formula	symmetry	system	functional	computed band-gap energy [eV]	experiment
Bi$_2$MgO$_2$F$_4$	P2$_1$/c	-	HSE06	4.4	-
Ni$_3$AuSb$_8$ (nickel gold antimonide)	R$\bar{3}$	(0001) surface, 10.9 Å thick	HSE06	0.0	-
intermetallic Ba$_2$InAl$_3$	Cm	-	HSEsol	0.0	-
Cs$_2$Li$_2$WAs$_2$Se$_2$	P2/c	-	r²SCAN	1.2	-
H$_5$NCl$_2$	Imm2	+5.4% [010]/[001] shear strain	HSE06+D3	6.8	-
ilmenite-type SnTiO3	R-3	sheet, 2 layers	HISS	2.5	bulk SnTiO3 (R-3): band gap = 1.82 eV (powder, diffuse reflectance)
trinickel diarsenide	Pm	NM calculation	r²SCAN	0.0	-
Ba$_2$CeAcSe$_4$ (barium cerium actinium selenide)	P2/m	-	HSE06	0.0	-